First-principles data

Y2Se2S in Immm; r2SCAN+rVV10 (remark: without LO-TO splitting); highest-frequency Γ mode without LO–TO splitting: 272 cm⁻¹
Pt3Ta in Pm-3m; DFT-r2SCAN; incompressibility: 284 GPa
95.3HfO2-4.7Al2O3 glass (mol%); r2SCAN with HSE06's shift (remark: a learned potential made the glass); calculated E_Tauc: 5.528 eV; RI at 633 nm: 2.049
C16H19OP in Pc; r2SCAN+rVV10 shifted to the HSE06 gap; direct absorption onset at α = 1 μm⁻¹: 5.06 eV; calculated absorption edge offset above E_g: 0.09 eV; direct absorption onset at α = 10 μm⁻¹: 5.07 eV; direct absorption coefficient at 589 nm: 0.00 per μm; theoretical maximum power conversion efficiency of a 0.5 μm thick solar cell from direct absorption: 0.0 %
GaIn3Rh4 in Im-3m; r2SCAN+rVV10; incompressibility: 187 GPa
AlCuGd in P-62m; DFT-r2SCAN; 5d-projected local density of states at the Fermi level per eV per gadolinium atom: 0.81; 4f-projected local density of states at the Fermi level per eV per gadolinium atom: 0.036; 3d-projected local density of states at the Fermi level per eV per copper atom: 0.10; 3p-projected local density of states at the Fermi level per eV per aluminum atom: 0.37
FeIn2S4 in I-4, -1.5% biaxial strain in the (110) plane, other dimensions held; DFT-HSE06; calculated band gap: 2.6 eV [lab value: unstrained FeIn2S4 (alloy, Fd-3m): band gap 1.38 eV (300 K, optical transmission)]
C7H8BrNO in P-1; DFT-HSE06; calculated band gap: 4.3 eV
Ba3Sr3P3ICl2 in Cm; DFT-r2SCAN; average bond length from Cl to its 6 closest atoms: 3.414 Å; average bond length from I to its 6 closest atoms: 3.495 Å
Mg2TiO4 in P4122, Al on Mg's site, site 4a at 0 0.25 0; r2SCAN with HSE06 band edges (remark: further charges may be stable); ZPL energy for hole capture by the 0 charge state: 4.01 eV; Franck–Condon shift for hole capture at charge 0: 0.99 eV; mean energy of the phonons coupled to hole capture by a centre of charge 0: 75 meV; lower bound to the Huang-Rhys S factor for hole capture at a centre in charge state 0: 13.2; classical energy barrier for hole capture by multiphonon emission at charge 0: 2.30 eV; peak emission energy E_em for hole capture at charge 0 (if radiative): 3.02 eV
Hf2CeN4 in Pnma; DFT-r2SCAN; shear modulus G: 108 GPa; Young's modulus: 275 GPa
Y3Rb2BO4N2 in R-3m; PBEsol, at the ground state's structure; estimated energy separation from the Ce³⁺ 5d state to the conduction band minimum: 0.48 eV
AlCoCe3S7 in P63; DFT-r2SCAN; bulk modulus B: 54.1 GPa
HfTa2C2Si in I4mm; PET-MAD-S 1.6 (machine-learned potential); heat of formation: -0.4 eV/atom
Ni2CaO4 in P21/m; DFT-r2SCAN; max. atomic moment: 0.77 Bohr magnetons; saturation magnetisation μ_0M_s: 0.00 T; E(lowest non-FM order) − E(FM): -82 meV per magnetic atom
Ru2UAc in R-3m; DFT-r2SCAN; reflectivity (450 nm): 52 %; reflectivity (550 nm): 55 %; reflectivity (633 nm): 58 %; reflectivity (650 nm): 58 %
AlBeNa3Si2O8 in P21212; DFT-r2SCAN (remark: signs depend on the cell's orientation); piezoelectric coefficient d14: -1.4 pC/N; piezoelectric coefficient d25: 0.7 pC/N; piezoelectric coefficient d36: -0.4 pC/N
CuS2Br6 in P-1, (1-10) surface; r2SCAN+rVV10; E_vac − E_F: 5.6 eV
Zn15Nd2Ge2 in R-3m; isotropic Eliashberg theory in r2SCAN; r2SCAN superconducting transition temperature from isotropic Eliashberg theory including any spin-orbit correction: 0.3 K
Al5Pd2Ca in Immm; DFT-r2SCAN; atomic volume: 18 Å³ per atom
ZnPtIrSc in Pmmm; DFT-r2SCAN; abs. cross section per particle volume (small sphere in water, 400–700 nm): 12 μm²/μm³; abs. cross section per particle volume (small sphere in water, 700–1350 nm): 3.1 μm²/μm³
AlCoLa3S7 in P63; DFT-r2SCAN; 1D u_rms(La) at 298 K: 0.094 Å; 1D u_rms(Co) at 298 K: 0.111 Å; 1D u_rms(Al) at 298 K: 0.092 Å; 1D u_rms(S) at 298 K: 0.097 Å
Ga2Pd2YLa in P-3m1; DFT-r2SCAN; incompressibility: 83 GPa
V6MgP4 in P-6m2; DFT-r2SCAN; Curie temp.: 457 K; mean-field estimate of the ordering temperature: 760 K; Curie–Weiss θ: -121 K; energy width of the spin-wave spectrum: 506 meV
CuPt2Rh in R-3m; DFT-r2SCAN; density of states at the Fermi level: 1.09 per eV per atom
Cu13As2 in P-1; DFT-r2SCAN; 3d-projected local density of states at the Fermi level per eV per copper atom: 0.094; 4s-projected local density of states at the Fermi level per eV per arsenic atom: 0.045; 4p-projected local density of states at the Fermi level per eV per arsenic atom: 0.44
Cd3BeTe4 in P3m1; r2SCAN+D3(BJ)-ATM; minimum optical phonon frequency ω_min at the Γ point (imaginary modes negative): 22.51 cm⁻¹; mean high-frequency relative permittivity: 7.176; isotropically averaged refractive index n(λ → ∞): 2.679
fergusonite LaNbO4 in C2/c, -2% biaxial strain in the (010) plane; r2SCANh; calculated band gap: 5.1 eV [lab value: LaNbO4 (C2/c): optical gap 4.35 eV (from a fit that allows for excitons, at an unstated temperature, by diffuse reflectance, on a powder)]
RhBe in Pm-3m; DFT-r2SCAN; superconducting critical temperature T_c at μ* = 0.10: 0.51 K; superconducting critical temperature T_c at μ* = 0.16: 0.00 K
sillenite TiBi12O20, holes; HSE06 + spin-orbit coupling; maximum PF/τ at 300 K: 11 ×10¹⁰ W/(m K² s); maximum PF/τ at 600 K: 24 ×10¹⁰ W/(m K² s); maximum PF/τ at 900 K: 32 ×10¹⁰ W/(m K² s)
Pd7V3 in C2/m; DFT-r2SCAN; second-order elastic constant C11: 284 GPa; second-order elastic constant C12: 146 GPa; second-order elastic constant C13: 95.0 GPa; second-order elastic constant C22: 233 GPa; second-order elastic constant C23: 141 GPa; second-order elastic constant C33: 298 GPa
WVZrSi6 in Fmm2; DFT-PBEsol; density of states within about 0.2 eV of the Fermi energy: 0.262 states/eV per atom; G_VRH: 131.3 GPa; VRH Young's modulus: 315.8 GPa; Poisson's ratio (Voigt–Reuss–Hill average): 0.203; isotropic aggregate V_P: 7.362 km s⁻¹; polycrystalline shear wave velocity: 4.495 km s⁻¹